{"formula": "GeNi5Te2", "sg": "I4/mmm", "xc": "r2SCAN+rVV10", "volume dependence of the magnetic moment, ∂ln m/∂ln V": 5.01, "bulk modulus −V(∂P/∂V) [GPa]": 48.7}
{"formula": "InMg3Ni4", "sg": "P4/mmm", "xc": "r2SCAN", "bandwidth of hyperbolic dispersion [eV]": 0.00, "average interband ε₂ between 800 and 2500 nm": 21}
{"formula": "Mg2Pd", "sg": "I4/mmm", "case": "at the lattice parameters of Ti2Pd", "xc": "EAM (force field)", "softest optical mode frequency at q = 0 (negative if unstable) [cm-1]": 247.0}
{"formula": "AlGaAs (Al fraction 0.75)–AlGaAs (Al fraction 0.125) heterointerface on a (110) Al0.75Ga0.25As substrate", "xc": "HSE06+SOC", "conduction band discontinuity ΔE_c (positive if higher in Al0.125Ga0.875As) [eV]": -0.193, "valence band discontinuity ΔE_v (positive if higher in Al0.75Ga0.25As) [eV]": -0.370, "calculated band gap E_g of Al0.75Ga0.25As [eV]": 1.975, "calculated band gap E_g of Al0.125Ga0.875As [eV]": 1.411}
{"formula": "rock salt OZn", "sg": "Fm-3m", "case": "-0.5% axial strain in the [001] direction", "expt.": "unstrained OZn (P63mc): volume 11.80 Å³/atom (diffraction)", "xc": "PET-OMat-S (machine-learned potential)", "atomic volume [A^3/atom]": 10.2}
{"formula": "N4Si2Ti", "sg": "R-3", "xc": "r2SCAN", "calculated direct gap E_g^dir [eV]": 2.31}
{"formula": "GeAsSe", "sg": "Pnna", "case": "Ge vacancy, site 4c at 0.25 0 0.23", "xc": "r2SCAN+rVV10 with HSE06 band edges", "remark": "further charges may be stable", "(+/0) CTL above the VBM [eV]": 0.63, "(+/0) CTL below the CBM [eV]": 1.64, "(0/-) CTL above the VBM [eV]": 0.84, "(0/-) CTL below the CBM [eV]": 1.43, "(-/2-) CTL above the VBM [eV]": 1.63, "(-/2-) CTL below the CBM [eV]": 0.64}
{"formula": "Si2BSb", "sg": "I-42d", "xc": "HSE06", "calculated direct gap E_g^dir [eV]": 0.26, "calculated band-gap energy (incl. SOC) [eV]": 0.13}
{"formula": "AlSe2Ta4Te6", "sg": "Imm2", "xc": "r2SCAN+rVV10", "enthalpy of formation [eV/atom]": -0.58}
{"formula": "fluorcaphite (Ca4FO12P3Sr)", "xc": "r2SCAN", "compression modulus [GPa]": 93}
{"formula": "BiO6SbSn", "sg": "P312", "case": "Sn-on-Bi antisite defect", "xc": "r2SCAN with HSE06 band edges", "remark": "further charges may be stable", "(+/-) CTL above the VBM [eV]": 2.04, "(+/-) CTL below the CBM [eV]": 1.41}
{"formula": "monoclinic Ag2CO3", "xc": "r2SCAN", "K/μ": 3.87, "longitudinal sound velocity [km s⁻¹]": 3.78, "transverse sound velocity [km s⁻¹]": 1.66, "average acoustic velocity [km s⁻¹]": 1.87, "Debye temp. [K]": 240, "glass limit of κ_lat [W m⁻¹ K⁻¹]": 0.73}
{"formula": "CaF", "sg": "P4/nmm", "xc": "r2SCAN+rVV10", "percentage of solar radiation absorbed by an opaque slab [%]": 44, "bandwidth of hyperbolic dispersion [eV]": 2.21, "average interband ε₂ between 800 and 2500 nm": 0.23}
{"formula": "calcite-type AlBO3", "xc": "r2SCAN+SOC", "r2SCAN gap with SOC [eV]": 6.84}
{"formula": "BiInMg", "sg": "F-43m", "xc": "PET-OMat-S (machine-learned potential)", "softest optical mode frequency at q = 0 (negative if unstable) [cm-1]": 43.24}
{"formula": "Al3Ca8 (010) surface", "sg": "P-1", "case": "half a plane of Ca2Al termination above Ca", "xc": "r2SCAN", "direction-averaged surface stress (tensile positive) [N/m]": 0.6}
{"formula": "La2PdPt3Zn4", "sg": "P-4m2", "xc": "r2SCAN", "V_zz(La) [×10²¹ V/m²]": 2.58, "EFG asymmetry parameter η at the La site": 1, "La NQCC (absolute value) [MHz]": 12.9, "highest ν_NQR(La) [MHz]": 2.46, "V_zz(Pd) [×10²¹ V/m²]": 8.93, "EFG asymmetry parameter η at the Pd site": 0.00}
{"formula": "MgPb3SnTe5", "sg": "R3m", "xc": "PBEsol", "crystal density [g/cm^3]": 7.398, "average nearest-neighbor distance [angstrom]": 3.131, "a [angstrom]": 4.466, "c-axis lattice parameter [angstrom]": 54.67, "⟨d⟩ from the Mg site to its 6 NNs [angstrom]": 3.017}
{"formula": "Cu(C4H4N2)(SCN)", "sg": "P21", "case": "Si on N's site, site 2a at 0.23 0.88 0.29, in equilibrium with the phases into which the crystal would decompose", "xc": "r2SCAN+rVV10 with HSE06 band edges", "defect formation energy at the valence band maximum (q = -1) [eV]": 5.00}
{"formula": "Al2CuMn", "sg": "P4/mmm", "xc": "r2SCAN", "real permittivity ε′ at 633 nm": 0.58, "imaginary part of the dielectric function at 633 nm": 26}
{"formula": "Ag4F3Se", "sg": "I4/mmm", "xc": "r2SCAN", "Ag 4d projected DOS at the Fermi level (states/eV per Ag atom)": 0.43, "Se 4p projected DOS at the Fermi level (states/eV per Se atom)": 1.34, "F 2p projected DOS at the Fermi level (states/eV per F atom)": 0.20}
{"formula": "Y2HfRh3", "sg": "P-3m1", "xc": "r2SCAN", "real permittivity ε′ at 633 nm": -1.9, "imaginary part of the dielectric function at 633 nm": 12}
{"formula": "a-Zr–Si–O (16.7 at.% Zr, 16.7 at.% Si and 66.7 at.% O)", "case": "O vacancy defect, arithmetic mean over sites", "xc": "HSE06", "remark": "this method missed its lab check; a learned potential made the glass; only 1 of 6 sites gave a value", "vertical trap level above the valence band edge for q = -1 → -2 [eV]": 6.18, "E_C − E_t, vertical transition -1 → -2 [eV]": -0.55}
{"formula": "DyKSe4", "sg": "P4/nbm", "xc": "r2SCAN+rVV10", "remark": "4f levels left out", "calculated E_gap [eV]": 0.72}